Ta2V3W intermetallic (R-3m, no. 166), biaxial ε_∥ = -1%, (11-20) plane; GGA-PBEsol; volume 15 Å³ per atom
Ir2Cd2O7 pyrochlore; r²SCAN; volume 12 Å³ per atom
AlNS2Cl6 (P21/m, no. 11); r2SCAN+rVV10; volume 25 Å³ per atom
Ca2BO3F (R-3c, no. 167); AM05; volume 22 Å³ per atom
C12H24CdN10O10 (P-1, no. 2); r2SCAN+rVV10; volume 9 Å³ per atom
Cs2SeOF4 (Cmcm, no. 63); r²SCAN; volume 21 Å³ per atom
BaSr2Mg intermetallic (P4mm, no. 99); r²SCAN; volume 49 Å³ per atom
Al2CaSiO6 (C2, no. 5); r²SCAN; volume 11 Å³ per atom
MgIrRhAl intermetallic (F-43m, no. 216), biaxial ε_∥ = +3%, (001) plane; SOGGA; volume 14 Å³ per atom
LiAgTlAlS4 (I-4); GGA-PBEsol; volume 22 Å³ per atom
Heusler SnPd2Hf (Fm-3m, no. 225), biaxial ε_∥ = +0.8%, (001) plane; BEEF-vdW; volume 18 Å³ per atom
Co2RhSb3 (P2/m); r2SCAN+rVV10; volume 19 Å³ per atom
Mg30ZnFeO32 (magnesium zinc iron oxide) (P4/mmm, no. 123); r2SCAN+U; volume 9 Å³ per atom
La2YSb3 (lanthanum yttrium antimonide) (P-3m1, no. 164); r2SCAN+rVV10; volume 33 Å³ per atom
CuCe2LiO2Se2 (P-4m2, no. 115); r²SCAN; volume 18 Å³ per atom
stannite ZnCu2SiTe4 (I-42m, no. 121), uniaxial [110] strain of +0.75%; HSE; volume 27 Å³ per atom
Y2Ru3Ir intermetallic (R-3m, no. 166); r²SCAN; volume 18 Å³ per atom
Zr5Te4 (zirconium telluride) (I4/m, no. 87), biaxial ε_∥ = -4.5%, (001) plane; GGA-PBEsol; volume 23 Å³ per atom [experimental value: unstrained Zr5Te4 (I4/m): volume = 24.74 Å³/atom (293 K, diffraction)]
BaAu4Sn12 intermetallic (Im-3, no. 204); r²SCAN; volume 27 Å³ per atom
Pt5NiAs (platinum nickel arsenide) (P4/mmm, no. 123); PET-OMat-S (machine-learned potential); volume 16 Å³ per atom
Fe5Ge (iron germanide) (P-3m1, no. 164), spin-restricted; mBEEF; volume 10 Å³ per atom
V2O5 (vanadium oxide) (C2/m, no. 12); r²SCAN; volume 13 Å³ per atom [experimental value: volume = 12.42 Å³/atom (diffraction)]
BaSi(PO4)N (P3221); r2SCAN+rVV10; volume 14 Å³ per atom
Gd4N2Se2S (C2/m, no. 12); r²SCAN; volume 23 Å³ per atom
Sr4TiCoO8 (strontium titanium cobalt oxide) (Cmmm, no. 65), at 12 GPa; r²SCAN (remark: doubtful: the cells may be in different spin or electronic states, so their differences needn't come from the stated change); volume 12 Å³ per atom
CsBr (cesium bromide) (P63/mmc, no. 194), initially P63/mmc; PET-OMAD-S (machine-learned potential); volume 46 Å³ per atom
CsCuHfS3 (Cmcm); r2SCAN+rVV10; volume 23 Å³ per atom
YScAl2N4 (yttrium scandium aluminum nitride) (C2/m, no. 12); r²SCAN; volume 11 Å³ per atom
orthorhombic-II HfO2, biaxial ε_∥ = +1.2%, (001) plane; HSE; volume 10 Å³ per atom [experimental value: unstrained HfO2 (P21/c): volume = 11.53 Å³/atom (diffraction)]
Bi3GeS6 (Cmc21, no. 36); r2SCAN+rVV10; volume 25 Å³ per atom
MgC2 (magnesium carbide) (Pmn21, no. 31), spin-restricted; r2SCAN+rVV10; volume 13 Å³ per atom
VHfSi2O7 (C2, no. 5), at 3 GPa; HSE; volume 11 Å³ per atom